monoclinic C9H7NS2 (space group No. 14)
functional: r²SCAN + spin-orbit coupling
r2SCAN band gap with spin-orbit coupling: 2.96 eV

orthorhombic Mn3C (space group No. 63)
functional: r2SCAN
unscreened plasma frequency: 2.97 eV
Fermi velocity v_F (rms): 2.46 ×10⁵ m/s
ρλ: 15.2 ×10⁻¹⁶ Ω m²
lowest Drude plasma frequency: 2.42 eV
largest principal plasma frequency: 3.30 eV
ρλ along the most favorable axis: 12.7 ×10⁻¹⁶ Ω m²

tetragonal Ba5GeBr4 (space group No. 87)
functional: r2SCAN
K_0: 26 GPa

hexagonal ZnIn2S4 (space group No. 186)
functional: r²SCAN+rVV10 and r²SCAN
k²_max (thickness-shear mode): 5.0 %
highest transverse thin-film piezoelectric coefficient e_31,f: 0.16 C m⁻²
maximum energy harvesting figure of merit: 0.25 GPa

triclinic LiSc(IO3)4 (space group No. 2)
functional: r²SCAN+rVV10
magnitude of e²qQ/h at the Sc site: 10.7 MHz
highest Sc NQR frequency: 2.05 MHz

Rb2PbThSe4 (space group P2/m)
functional: r²SCAN+rVV10
nearest-neighbour bond length d(Th–Se): 2.89 Å
nearest-neighbour bond length d(Pb–Se): 3.08 Å
nearest-neighbour bond length d(Rb–Se): 3.37 Å

monoclinic C5H11NO2 (space group No. 14), P = 4 GPa
functional: r²SCAN+D3(BJ)
volume: 6.8 Å³/atom
measured: C5H11NO2 (P21/c) at ambient pressure: volume = 8.79 Å³/atom (100 K, diffraction)

orthorhombic Na5YO4 (space group No. 61), temperature: 300
functional: Boltzmann equation in PET-MAD, on a structure that the potential relaxed and DFT didn't
relative coherence contribution to the lattice thermal conductivity at 300 K (BTE, machine-learned potential): 23.17 %
Γ_4ph/Γ_total of heat-carrying modes (300 K, BTE, ML potential): 4.8 %
phonon mean-free-path at a normalised accumulated thermal conductivity of 0.5 at 300 K (Peierls–Boltzmann equation, ML interatomic potential): 30.7 nm
phonon thermal conductivity along a at 300 K from the BTE with MLIP force constants: 2.49 W/m-K
lattice contribution to the thermal conductivity along b at 300 K (Boltzmann transport, ML interatomic potential): 2.66 W/m-K
phonon thermal conductivity along the c axis at 300 K from the BTE with an ML potential: 2.57 W/m-K

tetragonal TaCoAl5 (space group No. 123)
functional: r2SCAN
real dielectric function ε_1(633 nm): 0.99
imaginary dielectric function ε_2(633 nm): 18

trigonal Cs3Mg2PuBr9 (space group No. 164)
functional: r²SCAN+rVV10
local magnetic moment on Pu: 5.49 μB

tetragonal CaPbSe2 (space group No. 123)
functional: r²SCAN+rVV10
electron eff. mass (ab plane): 0.12 m0
electron effective mass along [001]: 0.66 m0

monoclinic BaY4Si5O17 (space group No. 11), La-on-Ba substitution
functional: r²SCAN with HSE06 band edges
number of singly occupied orbitals in the +1 charge state: 0.00
number of singly occupied orbitals in the 0 charge state: 1

Mg4ZnSe5 (space group R3m), Al on Mg's site, site 3a at 0 0 0.4, in the growth that favours it most
functional: r²SCAN+rVV10 with HSE06 band edges
formation energy E_f of the defect with charge +1 for a Fermi level at the top of the valence band: -2.01 eV
formation energy E_f of the defect with charge 0 for a Fermi level at the top of the valence band: 0.98 eV
formation energy E_f of the defect with charge -1 for a Fermi level at the top of the valence band: 4.67 eV

tetragonal V2FeB2 (space group No. 127)
functional: r2SCAN
first-neighbor distance r(B–B): 1.76 Å
nearest-neighbour bond length d(Fe–B): 2.24 Å
nearest-neighbour bond length d(V–B): 2.24 Å

triclinic Sn17Te7S24Cl20 (space group No. 1)
functional: r²SCAN+rVV10
volume: 28.4 Å³/atom

C13H8ClNO3 (space group P-1)
functional: r²SCAN+rVV10
computed E_gap: 2.15 eV

CuAl2AsSe2 (space group I-4m2)
functional: r²SCAN + spin-orbit coupling
remark: The undoped crystal's own electrons and holes change the coefficient by 10 μV/K or more up to 10¹⁸ per cm³ at 900 K, and the second set's often at heavier doping and lower temperature too. Those values hang on the gap, and on giving electrons and holes the same relaxation time. r2SCAN usually makes a gap too narrow. HSE06 gives these bands a gap of 1.77 eV
intrinsic Seebeck coefficient at 600 K with DOS scattering: -924 uV/K
intrinsic Seebeck coefficient at 900 K with DOS scattering: -607 uV/K

orthorhombic VSe2 (space group No. 42)
functional: r²SCAN+rVV10
average Bader volume of V: 9.9 Å³
average Bader volume of Se: 26.3 Å³

ScGa2Al2N5 (space group R3m)
functional: HSE06
minimum optical phonon frequency ω_min at the Γ point (imaginary modes negative): 67.17 1/cm

trigonal LaPdSbO6 (space group No. 149), Sb on the Pd site
functional: DD-RSH-CAM
remark: further charges may be stable
(+1/0) level relative to the valence band maximum: 3.29 eV
(+1/0) level's depth below the conduction band minimum: 1.59 eV

MgCuAl (space group Cmcm)
functional: r2SCAN
N(E_F): 0.27 per eV per atom

monoclinic Cu16Zn7InSn8NTe7Se24 (space group No. 8)
functional: HSEsol
magnetization M: 0.00 μB/atom

orthorhombic Rb2CoSe2 (space group No. 72)
functional: r²SCAN+rVV10
maximum phonon frequency: 240 1/cm
highest LO phonon frequency at Γ: 240 1/cm
⟨ω_ph⟩: 111 1/cm
Debye temperature from the first moment of the phonon density of states: 213 K
largest gap in the vibrational density of states (VDOS): 38 1/cm
zero-point energy: 20.6 meV atom⁻¹

C17H14N2O4 (space group P-1)
functional: r²SCAN+rVV10
volume: 9.0 Å³/atom

tetragonal MnCrGeO6 (space group No. 102)
functional: r²SCAN+U
√⟨u_c²⟩ of Mn at 298 K: 0.046 Å
root mean square atomic displacement (Mn, ⊥ c, 298 K): 0.050 Å
√⟨u_c²⟩ of Cr at 298 K: 0.046 Å
root mean square atomic displacement (Cr, ⊥ c, 298 K): 0.053 Å
√⟨u_c²⟩ of Ge at 298 K: 0.048 Å
root mean square atomic displacement (Ge, ⊥ c, 298 K): 0.054 Å

triclinic PdPtS4Cl4 (space group No. 2)
functional: HSE06+D3(BJ)
E_mix (ref. PtS2Cl2 and PdS2Cl2, both C2/m): 0.539 meV atom⁻¹

Ba6RhAu3 (space group P21/c)
functional: r2SCAN
N(E_F): 0.65 per eV per atom

BaCaZn2 (space group Pmc21)
functional: r2SCAN
average Bader volume of Ba: 34.6 Å³
average Bader volume of Ca: 20.0 Å³
average Bader volume of Zn: 37.1 Å³

BaIn2 (space group Imma)
functional: HSE06 + spin-orbit coupling
intrinsic S_cc(300 K): 15 uV/K
intrinsic S_cc(600 K): 25 uV/K
intrinsic S_cc(900 K): 30 uV/K

Sc4Ir2PdGa (space group R-3m), 193Ir Mössbauer spectrum
functional: r2SCAN
δ(Ir) relative to metallic Ir: 1.73 mm/s

K3TlTh2Se6 (space group C2/m)
functional: r²SCAN+rVV10
computed direct gap E_g,dir with spin-orbit coupling included: 1.75 eV

trigonal CsRbIrF6 (space group No. 149)
functional: r2SCAN
energy above the ground-state hull: 70 meV atom⁻¹
cohesive energy: 3.91 eV atom⁻¹
density: 4.18 g/cm³
formation energy with SOC: -2.399 eV atom⁻¹